Computed values

1. CeAlGe (cerium aluminum germanide) (space group I4₁md): r²SCAN (remark: the magnetic order is undecided) net spin moment 0.3 μ_B/atom; vs experimental value: saturation moment per atom 0.2667 μB (in a saturating field, along a, 1.8 K, vibrating-sample magnetometry at 140 kOe)
2. H-phase Ti₂CS: vdW-DF-cx DOS near E_F (about ±0.2 eV) 0.253 states/eV per atom